Simulation summary

h-boron nitride was studied in HSE06 hybrid DFT, where its calculated band gap equals 5.5 eV. Experimentally, it has a band gap of 5.96 eV (hexagonal, quasi-direct).
Within HSE06 hybrid DFT, trigonal cesium hexafluorohafnate (space group P-3m1) is found to have a calculated band gap of 9.6 eV.
Within mBJ, orthorhombic Sc2InN3 (space group Immm) is found to have a calculated band gap of 2.1 eV.
CaCdO2 (space group I41/amd) was studied in r2SCAN meta-GGA, where its calculated band gap equals 1.7 eV. As measured, Cd0.5Ca0.5O (alloy, Fm-3m) has an optical gap of 2.83 eV.
Within r2SCAN meta-GGA, La2CuGaO6 (space group C2/m) is found to have a calculated band gap of 0.7 eV.
ZnSO4 (space group F-43m) was studied in GW (G₀W₀@PBEsol), where its calculated band gap equals 8.0 eV.
orthorhombic Ba2BiO2(AsO4) (space group Amm2) was studied in HSE06 hybrid DFT, where its calculated band gap equals 2.3 eV.
Within GW (G₀W₀@PBE), trigonal AlBNP (space group P3m1) (+0.8% biaxial strain parallel to (0001)) is found to have a calculated band gap of 2.3 eV.